1. Hg3Te2Br2 (I213): r²SCAN+rVV10 (remark: without LO-TO splitting) highest phonon wavenumber at q = 0 (without LO–TO splitting) 181 cm⁻¹
2. GaAlN2 (I-42d), N on Ga's site: r²SCAN with HSE06 band edges (remark: further charges may be stable) spectral width of the emission at T = 300 K (h⁺ capture, initial q = 0) 0.64 eV
3. C28H32O4S2 (P-1): r²SCAN+rVV10 elastic stiffness constant C24 7.4 GPa, elastic stiffness constant C25 -6.7 GPa, elastic stiffness constant C26 -10.3 GPa, elastic stiffness constant C34 1.4 GPa, elastic stiffness constant C35 1.8 GPa, elastic stiffness constant C36 -1.8 GPa
4. trigonal La-Cu-Ag compound La3Cu2Ag (P-3m1): r²SCAN 400–700 nm absorption cross section per volume of a sphere in water in the small-particle limit 24 μm²/μm³, 700–1350 nm absorption cross section per volume of a sphere in water in the small-particle limit 7.7 μm²/μm³
5. cubic Ir-In compound Ir7In (Fm-3m): r²SCAN (remark: without LO-TO splitting) highest phonon wavenumber at q = 0 (without LO–TO splitting) 231 cm⁻¹
6. monoclinic hafnium zirconium bromide (HfZrBr8) (P2): r²SCAN-L (remark: doubtful: it includes the strain energy of another functional's geometry) formation enthalpy -1.69 eV/atom
7. monoclinic Ca-Pd-Al compound Ca2Pd2Al (C2/c): r²SCAN B0 67 GPa
8. trigonal rubidium thallium iridium chloride (RbTlIrCl6) (P312): r²SCAN+rVV10 shifted to the HSE06 gap computed absorption onset relative to the band gap 0.05 eV, threshold energy for direct absorption of 10 per micrometer 0.76 eV, direct absorption coefficient at 589 nm 0.18 per μm, η_max of an ideal 0.5 μm thick solar cell (direct transitions only) 12.3 %
9. tetragonal Ca-Ga-Al compound Ca2Ga2Al5 (P4/mmm), neutral Ga-on-Al antisite (10-fold site), 36-atom supercell, referenced to the pure elements: PET-MAD-S 1.6 (machine-learned potential) formation energy E_f -0.14 eV
10. monoclinic samarium cobalt carbide (SmCoC2) (Cc): r²SCAN (remark: 4f moments left out) d ln M/d ln V 4.88, K 175 GPa
11. V5Mn4Pd (P4/mmm): r²SCAN average partial charge on vanadium by Bader partitioning 0.67 e, average partial charge on manganese by Bader partitioning -0.58 e, average partial charge on palladium by Bader partitioning -1.05 e
12. Sn2S3 (P21/m), (001) surface, ending in Sn over S, from the bulk band edges: HSE valence band maximum below the vacuum level 5.14 eV [measured: Sn2S3 (Pnma): surface ionisation energy 4.66 eV (single crystal, XPS valence band edge and secondary electron cutoff)]